Simulation summary

r²SCAN gives CuScSnS3 (space group Pnma) a Cu 3d electron count per atom (filled states) of 9.7, a Cu 3d-band center vs. VBM (occupied states) of -2.41 eV, a Sc 3d electron count per atom (filled states) of 1.7, a Sn 5s electron count per atom (filled states) of 1.9, a Sn 5s-band center vs. VBM (occupied states) of -5.88 eV and a Sn 5p electron count per atom (filled states) of 1.5.
r2SCAN+rVV10 shifted to the HSE06 gap gives Bi1 Cs1 Na1 Rb1 (space group P$\bar{3}$m1, trigonal) an ordinary index n$_{o}$ at 589 nm (E ⊥ c) of 3.05 and a refractive index along the c axis at 589 nm of 3.37.
r²SCAN predicts that In3 Ru1 Y2 (space group P6$_{3}$/mmc, hexagonal) has a color coordinate L* of 76, an a* of -1, a CIELAB b* of 1 and a CIELAB chroma of 2.
HSE06 predicts that the point defect S$_\text{O}$ in O8 P2 W1 (space group C2/m, monoclinic) (4i position, fractional coordinates 0.01, 0, 0.76) (remark: further charges may be stable) has an ε(+4/+3) − E$_{v}$ of 1.17 eV, an E$_{c}$ − ε(+4/+3) of 2.43 eV, an ε(+3/0) − E$_{v}$ of 1.44 eV and an E$_{c}$ − ε(+3/0) of 2.15 eV.
r²SCAN predicts that Ag2 K1 Sb1 Se4 (space group I$\bar{4}$2m, tetragonal) (biaxial ε$_{∥}$ = -1%, (100) plane) has a lowest zone-centre optic mode frequency (negative when imaginary) of 27.83 cm^-1.
r2SCAN+U gives MgFeGe2O6 (space group C2/c) (at 300 K) a phononic part of the thermal conductivity of 10 W/(m·K), an isotopically pure lattice thermal conductivity of 10 W/(m·K), a κ$_{lat}$ (grain size 100 nm) of 6.0 W/(m·K), a thermal diffusivity due to phonons of 3.8 mm²/s, a ρc_v of 2.72 MJ/(m³ K) and a mode-heat-capacity-weighted average anharmonic linewidth as a percentage of frequency of 1.4.
LC-ωPBE gives F6 Li2 Mo1 Na1 (space group R$\bar{3}$, rhombohedral) a C44 of 22.84 GPa, a largest local magnetic moment (spin contribution) of 2.031 μ_B, a Poisson's ratio (Hill) of 0.298, a v$_{L}$ (polycrystal) of 5.081 km s⁻¹, a v$_{t}$ (polycrystal) of 2.724 km s⁻¹ and a θ$_{D}$ from elastic constants of 392.7 K.
r²SCAN gives Ba3 In4 Sn4 (space group Immm, orthorhombic) a shortest Sn–Sn distance of 2.93 Å, a minimum In–Sn interatomic distance of 3.02 Å, a minimum Ba–Sn interatomic distance of 3.59 Å and a minimum Ba–In interatomic distance of 3.70 Å.
r2SCAN shifted to the HSE06 gap predicts that KNdP4O12 (space group P21) (remark: 4f levels left out) has a photon energy at which the direct absorption coefficient reaches 1 μm⁻¹ of 7.92 eV, a calculated excess of the optical onset over the energy gap of 0.51 eV, a photon energy at which the direct absorption coefficient reaches 10 μm⁻¹ of 8.66 eV, an α$_{dir}$(589 nm) of 0.00 per μm and an ideal PCE at 0.5 μm absorber thickness (direct transitions only) of 0.0 %.
r²SCAN predicts that B2 Cr1 Mn5 Mo2 (space group P4/mbm, tetragonal) has an atomic volume of 11.4 Å³/atom.
HSE06 gives the point defect O$_\text{i}$ in LiNbO3-type MgTiO$_{3}$ (space group R3c, rhombohedral) (remark: further charges may be stable) an ε(+3/+2) − E$_{v}$ of 0.99 eV, an E$_{c}$ − ε(+3/+2) of 4.12 eV, an ε(+2/+1) − E$_{v}$ of 1.06 eV, an E$_{c}$ − ε(+2/+1) of 4.05 eV, an ε(+1/0) − E$_{v}$ of 1.48 eV and an E$_{c}$ − ε(+1/0) of 3.64 eV.
r²SCAN gives Fe2IrPd (space group R-3m) a shear modulus μ of 96 GPa and an E-modulus of 250 GPa.
LDA gives Hf1 S6 Sn2 (space group P$\bar{3}$1m, trigonal) (remark: without LO-TO splitting) a highest Γ-point phonon frequency of 332 cm^-1.
PBEsol gives ZnPd2Cu (space group Fm-3m) an atomic volume of 13.3 Å³/atom.
r2SCAN with HSE06 band edges gives Ir$_{3}$Tc/a-SiO$_{2}$ (remark: a learned potential made the glass; doubtful) a Φ$_{Bp}$ of 4.503 eV.
r²SCAN gives Ba2Zn2Ge3 (space group C2/m) a net magnetization of 0.00 μB per atom.
HSE06 with spin–orbit coupling predicts that mobile holes (h⁺) in Mg1 O8 S2 Sr1 (space group R$\bar{3}$, rhombohedral) (remark: The holes are so heavy that they may hop rather than move in bands, which the calculation assumes) has a Seebeck coefficient at 300 K and a carrier concentration of 1e+18 cm⁻³ of 790 uV/K, a Seebeck coefficient at 300 K and a carrier concentration of 1e+19 cm⁻³ of 592 uV/K, a Seebeck coefficient at 300 K and a carrier concentration of 1e+20 cm⁻³ of 395 uV/K and a Seebeck coefficient at 300 K and a carrier concentration of 1e+21 cm⁻³ of 211 uV/K.
HSE06 gives TaRh2B4 (space group Immm) (+1.5% uniaxial strain along [001]) an atomic volume of 9.4 Å³/atom.
r²SCAN predicts that iridium-193 Mössbauer spectra of Co1 Ir1 Ni1 V1 (space group Pmmm, orthorhombic) has an Ir Mössbauer isomer shift with respect to iridium metal of 1.46 mm/s.
r2SCAN+rVV10 predicts that amorphous B$_{0.551}$C$_{0.333}$N$_{0.115}$:H (22 at.% H, density 2.333 g/cm³) (remark: a learned potential made the glass) has an E-modulus of 261.916 GPa, an average CN of 4.121, a mean bond length ⟨d⟩ of 1.616 Å, an E$_{form}$ of 0.052 eV atom⁻¹ and a mean normal stress (positive in compression) of 10.592 GPa.
r²SCAN gives Bi1 Cu1 S3 Sr1 (space group Cmcm, orthorhombic) an energy above the ground-state hull of 17 meV atom⁻¹, a cohesive energy E$_{c}$ of 3.86 eV atom⁻¹, a mass density of 5.56 g cm⁻³ and an E$_{form}$ (SOC) of -0.989 eV atom⁻¹.
r2SCAN shifted to the HSE06 gap predicts that KPuVO5 (space group C2/c) has a calculated excess of the optical onset over the energy gap of 0.51 eV, a photon energy at which the direct absorption coefficient reaches 10 μm⁻¹ of 3.16 eV, an α$_{dir}$(589 nm) of 0.00 per μm and an ideal PCE at 0.5 μm absorber thickness (direct transitions only) of 3.4 %.
r2SCAN+rVV10 gives Ta4CTe8 (space group Pbam) an average Bader volume per Ta atom of 14.2 Å^3, an average Bader volume per C atom of 12.5 Å^3 and an average Bader volume per Te atom of 33.4 Å^3.
HSE06 gives Co2 Fe1 Ru1 Sc2 Zr2 (space group I4mm, tetragonal) a lowest zone-centre optic mode frequency (negative when imaginary) of 133.2 cm^-1.
r²SCAN predicts that Ba2 Mn1 O8 Re1 Sr1 (space group R3m, rhombohedral) has an atomic volume of 15.9 Å³/atom.
r²SCAN predicts that K2Cd(SeO3)2 (space group R-3m) has a C11 of 108 GPa, a C12 of 43.6 GPa, a C13 of 24.6 GPa, a C33 of 70.9 GPa, a C44 of 13.5 GPa and a C14 of -1.0 GPa.
r²SCAN gives ErNi3Al9 (space group R32) a bare plasma frequency ω$_{pl}$ of 3.35 eV, a root-mean-square Fermi velocity of 6.47 ×10⁵ m/s, a ρ$_{0λ}$ product of 29.2 ×10⁻¹⁶ Ω m², a smallest intraband plasma frequency of 3.07 eV, a largest principal value of ω$_{p}$ of 3.48 eV and a best-axis ρλ of 27.3 ×10⁻¹⁶ Ω m².
r²SCAN gives Zr4C2SbTe (space group P-6m2) an interband imaginary permittivity ε″ at 3 eV of 11 and an interband imaginary permittivity ε″ at 5 eV of 11.
r2SCAN+U predicts that Ga1 O3 V1 (space group Cmcm, orthorhombic) has a net magnetization of 0.00 μB per atom.
r²SCAN gives FeAl2S4 (space group I-4) a Curie–Weiss temperature of -8.0 K.
PET-MAD-S 1.6 (machine-learned potential) gives Au4 La1 Mg1 Zn2 (10$\bar{1}$0) (space group R$\bar{3}$m, rhombohedral) (t$_{film}$ = 6.4 Å) a specific surface energy of 1.10 J/m^2.
PBEsol gives Hf1 O2 (space group Pa$\bar{3}$, cubic) an atomic volume of 11.4 Å³/atom. In the lab, Hf1 O2 (P21/c) shows a volume of 11.53 Å³/atom (diffraction).